{"formula": "Ga₂PAs", "sg": "#8", "xc": "HSE06@PBE", "computed band gap [eV]": 1.70, "lab value": "Ga2PAs (alloy, F-43m): band gap = 2.0 eV (300 K)"}
{"formula": "NaInSn₂Br₈ (sodium indium tin bromide)", "sg": "#10", "xc": "r²SCAN", "r2SCAN gap without the coupling [eV]": 1.69}
{"formula": "Cu6As4S9", "sg": "P1", "xc": "HSE", "computed least direct gap [eV]": 1.14, "computed band gap with spin-orbit coupling [eV]": 1.09}
{"formula": "VSSe", "sg": "#186", "xc": "HSE06+D3(BJ)", "net moment [μB/atom]": 0.34}
{"formula": "Sc₂GaAlC (scandium gallium aluminum carbide)", "sg": "#123", "xc": "r²SCAN", "resistivity times mean free path along worst axis [×10⁻¹⁶ Ω m²]": 53.2}
{"formula": "half-Heusler YPdSb", "xc": "r2SCAN+rVV10", "shear modulus [GPa]": 49, "Young's modulus [GPa]": 127}
{"formula": "CsTlRe₂O₈ (cesium thallium rhenium oxide)", "sg": "#164", "xc": "r2SCAN+rVV10", "energy above hull [meV/atom]": 71, "cohesive energy [eV/atom]": 5.28, "density [g/cm³]": 4.78, "formation energy with spin-orbit coupling [eV/atom]": -1.763}
{"formula": "La5Te5S", "sg": "C2/m", "xc": "r2SCAN+rVV10", "interband ε2 (0.5 eV)": 11, "interband ε2 (0.75 eV)": 14, "interband ε2 (1 eV)": 6.8, "interband ε2 (1.25 eV)": 3.0, "interband ε2 (1.5 eV)": 1.8, "interband ε2 (2 eV)": 2.4}
{"formula": "intermetallic Ca₂NiAl₄Sn₂", "sg": "#139", "xc": "r²SCAN", "unscreened plasma energy of free electrons [eV]": 2.65, "least unscreened plasma energy over polarisations [eV]": 1.86, "lowest plasmon [eV]": 14.04, "sunlight absorbed by an opaque piece [%]": 50, "daylight through a 10 nm film [%]": 15, "width of hyperbolic range [eV]": 0.00}
{"formula": "YMnCoB₂ (yttrium manganese cobalt boride)", "sg": "#119", "xc": "r²SCAN", "field gradient Vzz (Co) [×10²¹ V/m²]": 2.27, "field gradient's asymmetry (Co)": 0.00, "quadrupole coupling size (Co) [MHz]": 23.0, "highest NQR line (Co) [MHz]": 4.93, "field gradient Vzz (B) [×10²¹ V/m²]": 1.09, "field gradient's asymmetry (B)": 0.38}
{"formula": "intermetallic SrYGa₃", "sg": "#63", "xc": "r²SCAN", "mean Bader charge (Sr) [e]": 1.26, "mean Bader charge (Y) [e]": 1.67, "mean Bader charge (Ga) [e]": -0.98}
{"formula": "Hg₅ZnS₂Te₄", "sg": "#8", "case": "same cell size and shape as Cd₅ZnS₂Te₄", "xc": "GGA-PBEsol", "computed band gap [eV]": 0.00}
{"formula": "BiRuTe", "sg": "P21/c", "xc": "r2SCAN shifted to the HSE06 gap + spin-orbit coupling", "computed onset above band gap [eV]": 0.12, "onset of direct absorption at 10 per μm [eV]": 1.26, "direct absorption at 589 nm [per μm]": 42, "efficiency of an ideal solar cell 0.5 μm thick by direct absorption [%]": 23.6}
{"formula": "intermetallic ScNi₂Cu₃", "sg": "#191", "xc": "r²SCAN", "states at the Fermi level per eV per atom of its element (Sc 3d)": 0.66, "states at the Fermi level per eV per atom of its element (Ni 3d)": 0.37, "states at the Fermi level per eV per atom of its element (Cu 3d)": 0.12}
{"formula": "Te₄O₉", "sg": "#148", "case": "V_Te, 18f site at (0.02, 0.28, 0.58)", "xc": "r2SCAN+rVV10 with HSE06 band edges", "remark": "further charges may be stable", "unpaired electrons (charge +3)": 1, "unpaired electrons (charge +2)": 0.00, "unpaired electrons (charge +1)": 1, "unpaired electrons (charge 0)": 0.00, "unpaired electrons (charge -2)": 0.00, "unpaired electrons (charge -4)": 0.00}
{"formula": "Sr4CaO5", "sg": "I4/m", "case": "interstitial O, in the growth that favours it most", "xc": "r2SCAN with HSE06 band edges", "formation energy with Fermi level in mid gap [eV]": 1.33}
{"formula": "SrLaMo2O8", "sg": "I-4", "xc": "r2SCAN+U", "elastic constant (C11) [GPa]": 162, "elastic constant (C12) [GPa]": 96.5, "elastic constant (C13) [GPa]": 56.3, "elastic constant (C33) [GPa]": 125, "elastic constant (C44) [GPa]": 35.1, "elastic constant (C66) [GPa]": 50.5}
{"formula": "Rh₅Ge₃ (rhodium germanide)", "sg": "#55", "xc": "r²SCAN", "absorption of a small sphere in water (400 to 700 nm) [μm²/μm³]": 15, "absorption of a small sphere in water (700 to 1350 nm) [μm²/μm³]": 4.0}
{"formula": "La₃Pd₃Sb₄ (lanthanum palladium antimonide)", "sg": "#220", "xc": "r2SCAN+rVV10", "volume [Å³/atom]": 25.0}
{"formula": "Na₂Mg(CO₃)₂", "sg": "#148", "xc": "r²SCAN", "energy above hull [meV/atom]": 0.0, "cohesive energy [eV/atom]": 5.32, "density [g/cm³]": 2.77, "lab value": "density = 2.729 g/cm³ (288 K)"}
{"formula": "La₂Ru₂Sn₂N (lanthanum ruthenium tin nitride)", "sg": "#12", "xc": "r²SCAN", "states at the Fermi level per eV per atom of its element (La 5d)": 0.52, "states at the Fermi level per eV per atom of its element (La 4f)": 0.092, "states at the Fermi level per eV per atom of its element (Ru 4d)": 0.70, "states at the Fermi level per eV per atom of its element (Sn 5s)": 0.022, "states at the Fermi level per eV per atom of its element (Sn 5p)": 0.26, "states at the Fermi level per eV per atom of its element (N 2p)": 0.21}
{"formula": "CrB-type HfAl", "sg": "#63", "xc": "PBEsol + spin-orbit coupling", "electron phonon coupling lambda": 0.44, "three lowest branches share of lambda [%]": 59, "superconducting temperature [K]": 0.48, "superconducting temperature anisotropic [K]": 0.50, "superconducting temperature by McMillan's formula [K]": 0.55, "superconducting temperature by Allen and Dynes formula [K]": 0.56}
{"formula": "Rb₂MnI₅ (rubidium manganese iodide)", "sg": "#107", "xc": "r2SCAN+U+rVV10", "Curie temperature [K]": 158, "mean field temperature [K]": 202, "Curie Weiss temperature [K]": 202, "magnon bandwidth [meV]": 48, "spin wave stiffness [meV Å²]": 262, "exchange stiffness [pJ/m]": 1.2}
{"formula": "Cr₂MnGeN", "sg": "#140", "xc": "r²SCAN", "states at the Fermi level per eV per atom of its element (Cr 3d)": 0.87, "states at the Fermi level per eV per atom of its element (Mn 3d)": 0.45, "states at the Fermi level per eV per atom of its element (Ge 4s)": 0.012, "states at the Fermi level per eV per atom of its element (Ge 4p)": 0.21, "states at the Fermi level per eV per atom of its element (N 2p)": 0.066}
{"formula": "intermetallic Mn₃Sn₂(1 0 0) surface", "sg": "#62", "case": "Sn-terminated, with MnSn beneath", "xc": "r²SCAN", "outer atoms move out from slab middle (Sn) [Å]": 0.05}
{"formula": "V₃As₂O₉", "sg": "#100", "case": "absolute temperature 600 K", "xc": "r2SCAN+U+rVV10", "median speed (heat carriers along the best direction) [km/s]": 3.2, "median lifetime (heat carriers along the best direction) [ps]": 7.7}
{"formula": "ZrTiSi2", "sg": "P21/m", "xc": "GGA-PBEsol", "remark": "without LO-TO splitting", "top optical phonon [cm-1]": 428}
{"formula": "MnZrV₂O₆ (manganese zirconium vanadium oxide)", "sg": "#1", "xc": "r2SCAN+U", "computed least direct gap [eV]": 1.15}
{"formula": "Yb₂MgS₄ (ytterbium magnesium sulfide)", "sg": "#227", "case": "(1 1 0) surface, YbS₂-terminated, with YbMgS₂ beneath, from the bulk band edges", "xc": "r²SCAN", "surface electron affinity [eV]": 5.06}
{"formula": "largely disordered Y₃Ni/amorphous ZrO₂ gate stack, with 2 interfacial O atoms per nm²", "xc": "r2SCAN with HSE06 band edges", "remark": "a learned potential made the glass; doubtful", "hole barrier [eV]": 4.414}
{"formula": "CaAg₂As₂ (calcium silver arsenide)", "sg": "#139", "xc": "r²SCAN", "resistivity times mean free path, ρλ (along c) [10⁻¹⁶ Ω m²]": 14.28}
{"formula": "intermetallic LuMgTi₄Co₆", "sg": "#139", "xc": "r²SCAN", "remark": "doubtful", "net moment [μB/atom]": 0.26}